Formula & Symmetry & Theory & Result & lab value \\
\hline
BiNiTeO6 & P-31c & r2SCAN+U & magnetization 0.10 T; DOS spin polarization at EF 100 % & - \\
RbInS2 & C2/c & RPBE & cell parameter a 11.544 Å; b lattice parameter 11.544 Å; c-axis lattice parameter 16.250 Å; crystallographic angle β 100.22 ° & a = 11.065, b = 11.064, c = 15.58 Å (single crystal, 153 K, single-crystal X-ray diffraction, on the paper's own axes) \\